- Nd2SiO5 [P21/c]: DFT-r2SCAN electron DOS mass mde 1.3 m₀, 300 K effective density of conduction-band states NC 3.8e+19 cm⁻³, energy difference between the first and second conduction bands 0.09 eV, hole eff. mass 4.5 m₀, hole density-of-states effective mass 3.8 m₀, effective density of states for holes at T = 300 K 1.9e+20 cm⁻³
- Y2MoMnO7 [Fd-3m], random solid solution: r2SCAN+U ΔE_mix -11.3 meV/atom, regular-solution interaction parameter -0.249 eV per shared site, spin magnetisation per atom 0.45 μB per atom, calculated density 5.53 g/cm^3, excess volume relative to Vegard's law 2.6 %
- L12 Pt3Ag: DFT-r2SCAN near-Fermi-level density of states (DOS, window half-width ≈ 0.2 eV) 0.855 states/eV per atom, intraband plasma frequency ωp (isotropic average) 6.536 eV, direction-averaged ρλ 7.023 10⁻¹⁶ Ω m²
- Ru2Si [Pnma]: DFT-r2SCAN incompressibility 281 GPa
- NbAu2 [I4/mmm], (001) surface plane, 12.1 Å film: rVV10+SOC vacuum work function 4.7 eV
- P4/mbm Mo3B2(100)/Pa-3 MgSe2(110): r2SCAN+rVV10 (remark: this method failed a lab check: work of separation) interface separation energy 2.86 J m-2
- MnAl2Br2Cl6 [C2/m]: r2SCAN+U+rVV10 C46 -0.7 GPa
- CaCo2Sn2 [C2/m]: DFT-r2SCAN minimum cobalt–tin bond distance d_min 2.55 Å, minimum calcium–cobalt bond distance d_min 3.24 Å
- CaZrFe4Si4 [P4/mmm]: DFT-r2SCAN μ_Zr 0.08 μ_B, μ_Fe 2.52 μ_B
- LaScC [Pmmn]: r2SCAN+rVV10 La 5d PDOS per atom integrated over occupied states 2.1, occupied La 5d band centre relative to EF -1.45 eV, La 4f PDOS per atom integrated over occupied states 0.1, occupied La 4f band centre relative to EF -1.51 eV, Sc 3d PDOS per atom integrated over occupied states 1.6, C 2p PDOS per atom integrated over occupied states 3.4
- Ti3Rh [Pm-3m]: DFT-PBEsol (remark: without LO-TO splitting) highest Γ-point phonon frequency 295 cm^-1
- FrOs2O6 [Fd-3m]: DFT-r2SCAN (remark: without LO-TO splitting) highest Γ-point phonon frequency 693 cm^-1
- Ta3N5 [Cmcm]: PET-OMAD-S (machine-learned potential) volume 13 Å3/atom [experiment: volume 12.82 Å³/atom (diffraction)]
- VPbO2 [R-3m]: r2SCAN+rVV10 near-Fermi-level density of states (DOS, window half-width ≈ 0.2 eV) 0.526 states/eV per atom, mean carrier speed at the Fermi energy 2.884 10⁵ m/s, spin polarisation near the Fermi level 86.21 %, largest atomic spin magnetic moment 1.752 μ_B
- Zr7Co2Pt2 [Imm2]: DFT-r2SCAN unscreened free-electron (Drude) plasma energy 2.40 eV, smallest principal Drude plasma energy ħω_p 1.52 eV, energy of the lowest plasmon mode 14.71 eV, plasmonic quality factor −ε1/ε2 at 633 nm 0.13, αs (opaque sample) 39 %, visible light transmission (VLT) through a 10 nm film 22 %
- Ba2Cu3O5 [Cmmm]: DFT-r2SCAN root-mean-square displacement of Ba along one axis at 0 K 0.036 Å, root-mean-square displacement of Cu along one axis at 0 K 0.040 Å, root-mean-square displacement of O along one axis at 0 K 0.061 Å